Computed values

According to DFT (r2SCAN), triclinic Er2(C2O4)(HPO3)2·4H2O (P-1, No. 2) has a formation energy of -1.81 eV per atom.
According to r2SCAN+rVV10, CdTe (110) (F-43m) with an AgI (110) (F-43m) overlayer has a work of separation of 0.553 J/m², a shortest distance across of 2.72 Å and an interface dipole of 0.391 eV.
At the DFT (r2SCAN) level, YbB6 (Pm-3m) shows a reflectance (450 nm) of 31 %, a reflectance (550 nm) of 23 %, a reflectance (633 nm) of 20 % and a reflectance (650 nm) of 20 %.
According to hybrid DFT (HSE06), cubic Co1 K2 N6 Na1 O12 (Fm-3, No. 202) has a calculated least direct gap of 4.47 eV and a calculated band gap with spin-orbit coupling of 4.36 eV.
At the r2SCAN+rVV10 with HSE06 band edges level, Sb on Te's site in sulvanite-type Cu3VTe4 (P-43m) shows a transition level above valence band (0/-1) of 0.17 eV and a transition level below conduction band (0/-1) of 0.92 eV.
According to r2SCAN+rVV10 with HSE06 band edges, a Pb dopant on a Bi site (Pb_Bi) in monoclinic Ba1 Bi2 O4 (C2/m, No. 12) (Wyckoff position 4i (0.1, 0, 0.81)) has a unpaired electrons (charge +1) of 0.00, a unpaired electrons (charge 0) of 1 and a unpaired electrons (charge -1) of 0.00.
At the hybrid DFT (HSE06) level, orthorhombic O20 P5 Rb3 Ti3 (Pca21, No. 29) shows a calculated least direct gap of 4.44 eV. Experiment gives it a band gap of 3.54 eV (orthorhombic, UV-Vis diffuse reflectance).
According to DFT (r2SCAN), rhombohedral B3 Be3 F4 Li1 O9 Sr3 (R3m, No. 160) has an isochoric specific heat at 298 K of 0.677 J/(g K).
At the r2SCAN with HSE06 band edges level, the Mn interstitial (Mn_i) in wurtzite ZnO (remark: further charges may be stable) shows a zero phonon line (electron capture at charge +3) of 1.95 eV, a relaxation energy (electron capture at charge +3) of 1.09 eV, a mean phonon energy (electron capture at charge +3) of 52 meV and a lower bound on the Huang Rhys factor (electron capture at charge +3) of 20.9.
According to r2SCAN+U and PBEsol+U, monoclinic Ba1 Fe1 Ni3 O8 (C2/m, No. 12) has an electronic permittivity of 6.48, an ionic permittivity of 6.34, a refractive index of 2.55, a birefringence of 1.060, a reflectance below the gap of 0.190 and an electronic polarisability of 27.8 Å³ per formula unit.
At the r2SCAN+rVV10 level, Cd2ZnTe3 (Cc) shows a gap slope with pressure of 80.7 meV/GPa, a calculated gap slope with log volume of -3.68 eV, a calculated least direct gap slope with log volume of -3.68 eV and a hydrostatic bulk modulus of 45.6 GPa.
At the PET-MAD-S 1.6 (machine-learned potential) level, Ba2TlSbO6 (Fm-3m) shows a volume of 15.0 Å³ per atom.